{"formula": "YGa2", "sg": "P6/mmm", "xc": "PBEsol", "Debye temperature ΘD from the average sound velocity [K]": 370.1}
{"formula": "plumbous oxide (PbO)", "sg": "C2/c", "experiment": "PbO (P4/nmm): smallest direct gap = 2.84 eV (300 K, optical absorption)", "xc": "r2SCAN+rVV10", "calculated Eg^dir [eV]": 2.48}
{"formula": "L10 NiFe", "sg": "P4/mmm", "case": "(110) surface, 8.7 Å film", "xc": "PBEsol", "net magnetic moment μ [μ_B/atom]": 1.69}
{"formula": "Sc3CdN", "sg": "Pm-3m", "xc": "PBE", "net magnetic moment μ [μ_B/atom]": 0.00}
{"formula": "CoNiAl2", "sg": "P4/mmm", "xc": "LDA", "net magnetic moment μ [μ_B/atom]": 0.00}
{"formula": "YCd2", "sg": "I4/mmm", "xc": "r2SCAN", "ρ [g/cm3]": 7.25, "cohesive energy Ec [eV per atom]": 2.41, "total density of states (TDOS) at EF [per eV per atom]": 0.501}
{"formula": "rock-salt NbC", "sg": "Fm-3m", "case": "+1.6% biaxial strain in the (111) plane", "experiment": "unstrained NbC (Fm-3m): resistivity = 34 μΩ cm (293 K), resistivity = 19 μΩ cm, electron–phonon coupling constant = 0.72", "xc": "PBEsol", "wavenumber of the lowest-lying optical phonon at the Brillouin zone centre (negative if imaginary) [1/cm]": 518.1, "ρph(300 K) in the ab plane [μΩ-cm]": 20.92, "c-axis electron-phonon resistivity at 300 K [μΩ-cm]": 19.42, "total EPC strength λ": 0.866, "mean free path le of conduction electrons at 300 K [nm]": 3.650}
{"formula": "hafnium zirconate (HfZrO4)", "sg": "I-4m2", "case": "(100) facet, 4.0 Å thick film", "xc": "PBE", "γ_surf [J/m^2]": 0.81}
{"formula": "hcp Re", "sg": "P63/mmc", "case": "at 2 GPa", "xc": "PBEsol", "dilatation ΔV/V [%]": -0.490}
{"formula": "GaAlO3", "sg": "R-3", "case": "under uniaxial strain of +2.4% in the [0001] direction, other dimensions fixed", "experiment": "GaAlO3 (alloy, R-3c): band gap = 6.45 eV (film, XPS energy-loss onset)", "xc": "HSE06@PBE", "calculated Eg^dir [eV]": 5.282}
{"formula": "B4P3N", "sg": "Cm", "xc": "PET-OMAD-S (machine-learned potential)", "bulk elastic modulus [GPa]": 189}
{"formula": "YBr3", "sg": "Fddd", "experiment": "YBr3 (R-3): formation enthalpy = -845.6 kJ/mol, or -2.191 eV/atom (298 K, solution calorimetry in 4 N HX)", "xc": "r2SCAN+D4", "ΔEf [eV per atom]": -2.15}
{"formula": "RuP2", "sg": "Pnnm", "case": "on the lattice of RuAs2", "xc": "PBE", "calculated Eg^dir [eV]": 0.721}
{"formula": "Au2AgSn (001) surface", "sg": "Cmcm", "case": "7.4 Å thick film", "xc": "PBEsol", "γ_surf [J/m^2]": 0.69}
{"formula": "CsZnP", "sg": "P4/nmm", "xc": "r2SCAN+rVV10", "splitting between the top two valence bands at the VBM [eV]": 0.00, "minimum energy separation to the next conduction band for states near the CBM [eV]": 1.10, "minimum energy spacing between the highest and second-highest valence bands near the band edge [eV]": 0.00, "magnitude of the exchange splitting of the conduction band edge [eV]": 0.00, "splitting between the spin-up and spin-down valence band maxima [eV]": 0.00, "average in-plane mh* [m_0]": 0.36}
{"formula": "CsCl-type TiRu", "experiment": "volume = 14.47 Å³/atom (diffraction)", "xc": "LDA", "volume [Å³ per atom]": 13.8}
{"formula": "KReN2", "sg": "R-3m", "xc": "r2SCAN+rVV10", "ρ [g/cm3]": 8.85, "cohesive energy Ec [eV per atom]": 5.00}
{"formula": "URu3B", "sg": "Pm-3m", "xc": "r2SCAN", "highest magnetic moment on any atom [μB]": 1.51, "net magnetization [T]": 0.15, "magnitude of the spin polarisation P at the Fermi energy [%]": 59, "energy change from FM to the most stable non-FM ordering [meV per magnetic atom]": 62}
{"formula": "HfScN2", "sg": "P4/mmm", "case": "1 + 1 superlattice", "xc": "r2SCAN", "volume [Å³ per atom]": 11.4}
{"formula": "Pt13Cu2Zn5 (001) surface", "sg": "P2/m", "xc": "r2SCAN", "γ_surf [J/m^2]": 1.37}
{"formula": "Li7N2F", "sg": "Cm", "xc": "r2SCAN", "ρ [g/cm3]": 1.44, "cohesive energy Ec [eV per atom]": 3.07}
{"formula": "MoSeTe", "case": "atomically thin sheet, bilayer, 180° twist, Se on top of Te", "xc": "SevenNet-l3i5+D3(BJ) (machine-learned potential)", "binding energy per unit area between the two layers [J/m^2]": 0.452}
{"formula": "Ti3B2C2", "sg": "R-3m", "xc": "r2SCAN+rVV10", "ρ [g/cm3]": 4.76, "formation energy with respect to competing phases [meV atom⁻¹]": 10, "cohesive energy Ec [eV per atom]": 7.16, "total density of states (TDOS) at EF [per eV per atom]": 0.13}
{"formula": "ZrWC2", "sg": "P4/mmm", "xc": "PBEsol", "wavenumber of the lowest-lying optical phonon at the Brillouin zone centre (negative if imaginary) [1/cm]": 167.8}